DFT results

compound  space group  system  expt.  method  remark  directionally averaged linear coefficient of thermal expansion (CTE) at 300 K [ppm/K]  Grüneisen coefficient at a temperature of 300 K  CP(T = 300 K) [J/(mol K)]  entropy at 298.15 K [J/(mol K)]
Be3ZnTe4  P-43m  -  -  PET-OMAD-S (machine-learned potential)  -  7.162  0.792  173.20  237.84
rocksalt sodium chloride (NaCl)  Fm-3m  at 4 GPa  NaCl (Fm-3m) at ambient pressure: linear thermal expansion coefficient 40.4 10⁻⁶/K (293 K), Grüneisen parameter 1.61 (298 K, from expansion), heat capacity 50 J/(mol K) (polycrystal, press-forged), standard entropy 72.33 J/(mol K) (298 K)  PET-OMAD-S (machine-learned potential)  -  23.07  1.513  48.34  63.66
YSc3B8  P6/mmm  -  -  DFT-PBEsol  -  5.833  1.247  202.3  146.5
monoclinic ordered FeSe1.5S0.5  Pm  -  -  DFT-PBEsol  -  8.323  1.507  66.81  70.32
cubic Co3NiSi8  Pm-3m  -  -  DFT-PBEsol  -  8.149  1.655  257.4  240.0
rock-salt TiC  Fm-3m  -  linear thermal expansion coefficient 7.4 10⁻⁶/K (fcc), heat capacity 33.64 J/(mol K) (298 K), standard entropy 24.3 J/(mol K) (B1, 298 K)  PET-OMAD-S (machine-learned potential)  -  4.198  1.193  34.98  25.92
β-cobalt aluminide (CoAl)  -  -  standard entropy 54.4 J/(mol K) (cubic, 298 K)  PET-OMAD-S (machine-learned potential)  -  9.581  1.634  43.46  41.66
body-centered cubic rubidium (Rb)  -  -  linear thermal expansion coefficient 90 10⁻⁶/K (293 K), Grüneisen parameter 1.1 (bcc, 293 K), heat capacity 31 J/(mol K) (298 K), standard entropy 18.22 cal/(mol K) (bcc)  DFT-PBEsol  doubtful  68.41  1.242  27.47  74.51
rock-salt ZrN  Fm-3m  -  linear thermal expansion coefficient 7.2 10⁻⁶/K (mean), heat capacity 9.65 cal/(mol K) (298.15 K, low-temperature calorimetry), standard entropy 9.29 cal/(mol K) (298 K, S298 - S0, without zero-point entropy)  DFT-PBEsol  -  6.220  1.804  40.10  37.94
fcc iridium (Ir)  -  at 12 GPa  Ir (close-packed, Fm-3m) at ambient pressure: Grüneisen parameter 2.4; Ir (fcc, Fm-3m) at ambient pressure: linear thermal expansion coefficient 6.84 10⁻⁶/K, heat capacity 25.1 J/(mol K) (298.15 K), standard entropy 35.48 J/(mol K) (298.15 K)  PET-OMAD-S (machine-learned potential)  -  5.165  2.245  23.95  32.54
cubic ordered CdSe0.25S0.75  P-43m  -  -  DFT-PBEsol  -  3.780  0.444  46.84  75.92
NaH  Fm-3m  -  linear thermal expansion coefficient 64 10⁻⁶/K (295 K, quoted from Handbook of Physical Quantities), heat capacity 36.39 J/(mol K) (298 K), standard entropy 40 J/(mol K) (298.15 K, evaluated compilation)  DFT-PBE  doubtful  37.31  1.286  36.12  39.00
cubic In4PN3  P-43m  -  -  DFT-PBEsol  -  4.603  0.778  166.56  207.20
monoclinic magnesium arsenide (Mg3As2)  C2/m  -  -  DFT-PBEsol  -  16.50  1.527  118.45  159.30
cubic ordered Ta0.75Nb0.25C  Pm-3m  -  -  PET-OMAD-S (machine-learned potential)  -  6.422  2.058  37.36  44.88
rocksalt lithium bromide (LiBr)  Fm-3m  -  linear thermal expansion coefficient 49.8 10⁻⁶/K (300 K), Grüneisen parameter 1.88 (NaCl structure, 298 K, thermodynamic), heat capacity 48.91 J/(mol K) (298 K), standard entropy 74.1 J/(mol K) (cubic, 298 K)  DFT-PBEsol  -  43.39  1.913  50.60  71.86
rocksalt tin selenide (SnSe)  Fm-3m  -  SnSe (Pnma): standard entropy 86.2 J/(mol K) (298 K); SnSe (α, Pnma): heat capacity 51.9 J/(mol K) (298.15 K, assessed from calorimetry)  DFT (LDA)  -  18.05  2.079  50.58  91.72
rocksalt sodium bromide (NaBr)  Fm-3m  -  linear thermal expansion coefficient 43 10⁻⁶/K (NaCl type), Grüneisen parameter 1.56, heat capacity 51.38 J/(mol K) (298 K), standard entropy 20.1 cal/(mol K) (298 K, heat capacity integration)  PET-OMAD-S (machine-learned potential)  -  40.78  1.662  51.56  86.64
cubic ScRh3  Pm-3m  -  -  PET-OMAD-S (machine-learned potential)  -  9.844  2.070  96.00  131.24
cubic indium nitride (InN)  F-43m  -  InN (P63mc): standard entropy 10.4 cal/(mol K) (298.15 K); InN (wurtzite, P63mc): linear thermal expansion coefficient 3.8 10⁻⁶/K (298 K), heat capacity 41.87 J/(mol K) (300 K)  DFT-PBEsol  -  3.859  0.745  39.32  45.86
cubic ordered Sr0.25Ca0.75O  Pm-3m  -  -  DFT-PBEsol  -  13.11  1.733  44.10  45.54
Mg3ZnO4  Cm  -  -  DFT-PBEsol  -  4.532  0.642  150.16  135.92
cubic barium fluoride (BaF2)  Fm-3m  -  Grüneisen parameter 1.8 (298 K), heat capacity 71.1 J/(mol K) (300.7 K), standard entropy 96.7 J/(mol K) (298.15 K)  DFT (LDA)  -  14.92  1.578  70.53  91.08
antifluorite Na2Se  Fm-3m  -  -  DFT-PBEsol  -  26.68  1.321  74.16  111.42